{"compound": "Hf2TiC3", "space_group": "Immm", "system": "on the lattice of Nb2TiC3", "method": "LDA", "electronic DOS in a window of about ±0.2 eV centered on the Fermi energy [states/eV per atom]": 0.138}
{"compound": "PtCu", "space_group": "No. 194", "method": "LDA", "electronic DOS in a window of about ±0.2 eV centered on the Fermi energy [states/eV per atom]": 1.275, "mean Fermi velocity ⟨vF⟩ [10⁵ m/s]": 2.615}
{"compound": "Cu", "system": "(0001) surface slab, roughly 13 angstroms thick", "method": "PBEsol", "electronic DOS in a window of about ±0.2 eV centered on the Fermi energy [states/eV per atom]": 0.346}
{"compound": "Ti", "space_group": "No. 225", "method": "PBE", "electronic DOS in a window of about ±0.2 eV centered on the Fermi energy [states/eV per atom]": 1.728, "mean Fermi velocity ⟨vF⟩ [10⁵ m/s]": 3.364, "directionally averaged bare plasma frequency [eV]": 5.729, "mean ρ0 × λ over crystal directions [10⁻¹⁶ Ω m²]": 5.545, "measured": "Ti (P63/mmc): plasma energy 2.52 eV (Drude fit by eye to infrared optical constants)"}
{"compound": "Ti3CdC", "space_group": "Pm-3m", "system": "on the lattice of Ti3AlC", "method": "r2SCAN", "electronic DOS in a window of about ±0.2 eV centered on the Fermi energy [states/eV per atom]": 0.650}
{"compound": "hexagonal MoP", "system": "ε_[0001] = -0.8%, uniaxial", "method": "AM05", "electronic DOS in a window of about ±0.2 eV centered on the Fermi energy [states/eV per atom]": 0.386, "mean Fermi velocity ⟨vF⟩ [10⁵ m/s]": 6.285, "directionally averaged bare plasma frequency [eV]": 5.613, "Drude ħω_p (ab-plane component) [eV]": 5.337, "ħω_p,c [eV]": 6.127, "mean ρ0 × λ over crystal directions [10⁻¹⁶ Ω m²]": 10.83}
{"compound": "CdSnSeTe", "space_group": "No. 156", "method": "LDA", "electronic DOS in a window of about ±0.2 eV centered on the Fermi energy [states/eV per atom]": 0.066}
{"compound": "GeBiSbSe4", "system": "free-standing 2D crystal, bilayer, parallel stacking, Se above subsurface Se", "method": "rSCAN", "electronic DOS in a window of about ±0.2 eV centered on the Fermi energy [states/eV per atom]": 0.051}
{"compound": "B2 AuZn", "space_group": "No. 221", "method": "LDA", "electronic DOS in a window of about ±0.2 eV centered on the Fermi energy [states/eV per atom]": 0.233, "mean Fermi velocity ⟨vF⟩ [10⁵ m/s]": 15.28}
{"compound": "rock-salt LaS", "method": "PBE", "electronic DOS in a window of about ±0.2 eV centered on the Fermi energy [states/eV per atom]": 0.588, "mean Fermi velocity ⟨vF⟩ [10⁵ m/s]": 6.772, "directionally averaged bare plasma frequency [eV]": 5.681, "mean ρ0 × λ over crystal directions [10⁻¹⁶ Ω m²]": 11.22}
{"compound": "Nb3ZrN4", "space_group": "No. 187", "method": "r2SCAN", "electronic DOS in a window of about ±0.2 eV centered on the Fermi energy [states/eV per atom]": 0.220, "shear modulus (VRH average) [GPa]": 193.2, "Hill-averaged Young's modulus [GPa]": 480.4, "elastic stiffness constant C11 [GPa]": 584.0, "elastic stiffness constant C12 [GPa]": 194.7, "elastic stiffness constant C13 [GPa]": 150.8}
{"compound": "fluorite-type CoSi2", "space_group": "Fm-3m", "system": "at 20 GPa", "method": "vdW-DF-cx", "electronic DOS in a window of about ±0.2 eV centered on the Fermi energy [states/eV per atom]": 0.314, "mean Fermi velocity ⟨vF⟩ [10⁵ m/s]": 7.909}
{"compound": "alpha-TiAu", "method": "r2SCAN", "electronic DOS in a window of about ±0.2 eV centered on the Fermi energy [states/eV per atom]": 0.491, "mean Fermi velocity ⟨vF⟩ [10⁵ m/s]": 4.237, "directionally averaged bare plasma frequency [eV]": 4.084, "Drude ħω_p (ab-plane component) [eV]": 4.524, "ħω_p,c [eV]": 3.018, "mean ρ0 × λ over crystal directions [10⁻¹⁶ Ω m²]": 13.98}
{"compound": "W", "system": "biaxially strained by -1% in the (111) plane", "method": "PBEsol", "electronic DOS in a window of about ±0.2 eV centered on the Fermi energy [states/eV per atom]": 0.459, "mean Fermi velocity ⟨vF⟩ [10⁵ m/s]": 8.315, "directionally averaged bare plasma frequency [eV]": 7.947, "Drude ħω_p (ab-plane component) [eV]": 7.943, "ħω_p,c [eV]": 7.953, "mean ρ0 × λ over crystal directions [10⁻¹⁶ Ω m²]": 7.608, "measured": "W (Im-3m): product of resistivity and mean free path 10.1 10⁻¹⁶ Ω m² (film, by Fuchs' model, Fuchs-Sondheimer fit of resistivity against thickness); unstrained W (Im-3m): plasma energy 6.41 eV (Drude fit by eye to infrared optical constants), plasma energy 7 eV (infrared surface-wave interferometry)"}
{"compound": "WTiC", "space_group": "I-4m2", "system": "on the lattice of WMoC", "method": "LDA", "electronic DOS in a window of about ±0.2 eV centered on the Fermi energy [states/eV per atom]": 0.540}
{"compound": "β-tin Si", "method": "LDA", "electronic DOS in a window of about ±0.2 eV centered on the Fermi energy [states/eV per atom]": 0.352, "mean Fermi velocity ⟨vF⟩ [10⁵ m/s]": 12.59, "total energy with respect to the diamond structure [meV atom⁻¹]": 203.0}
{"compound": "L12 Pt3Sn", "system": "biaxially strained by -1% in the (001) plane", "method": "r2SCAN", "electronic DOS in a window of about ±0.2 eV centered on the Fermi energy [states/eV per atom]": 0.268, "mean Fermi velocity ⟨vF⟩ [10⁵ m/s]": 3.397, "directionally averaged bare plasma frequency [eV]": 2.373, "Drude ħω_p (ab-plane component) [eV]": 2.472, "ħω_p,c [eV]": 2.164, "mean ρ0 × λ over crystal directions [10⁻¹⁶ Ω m²]": 31.84}
{"compound": "Ga3P2Sb", "space_group": "P3m1", "system": "on the lattice of Ga3P2As", "method": "vdW-DF2", "electronic DOS in a window of about ±0.2 eV centered on the Fermi energy [states/eV per atom]": 0.048}
{"compound": "TiHfC2", "space_group": "No. 123", "method": "PBE", "electronic DOS in a window of about ±0.2 eV centered on the Fermi energy [states/eV per atom]": 0.149}
{"compound": "PdSe2 (010)", "space_group": "No. 205", "system": "6.3 Å slab", "method": "optB86b-vdW", "electronic DOS in a window of about ±0.2 eV centered on the Fermi energy [states/eV per atom]": 0.255}
{"compound": "NbVRuC", "space_group": "No. 187", "method": "PBEsol", "electronic DOS in a window of about ±0.2 eV centered on the Fermi energy [states/eV per atom]": 0.706, "shear modulus (VRH average) [GPa]": 78.96, "Hill-averaged Young's modulus [GPa]": 215.3, "elastic stiffness constant C11 [GPa]": 400.0, "elastic stiffness constant C12 [GPa]": 202.0, "elastic stiffness constant C13 [GPa]": 170.5}
{"compound": "D022 TaAl3", "method": "PBEsol", "electronic DOS in a window of about ±0.2 eV centered on the Fermi energy [states/eV per atom]": 0.155, "mean Fermi velocity ⟨vF⟩ [10⁵ m/s]": 3.452, "directionally averaged bare plasma frequency [eV]": 1.980, "Drude ħω_p (ab-plane component) [eV]": 1.932, "ħω_p,c [eV]": 2.071, "mean ρ0 × λ over crystal directions [10⁻¹⁶ Ω m²]": 50.15}
{"compound": "NbPS", "space_group": "Immm", "method": "PBEsol", "electronic DOS in a window of about ±0.2 eV centered on the Fermi energy [states/eV per atom]": 0.602}
{"compound": "Nb3Sb", "space_group": "Pm-3n", "system": "at 9 GPa", "method": "r2SCAN", "remark": "doubtful", "electronic DOS in a window of about ±0.2 eV centered on the Fermi energy [states/eV per atom]": 0.414}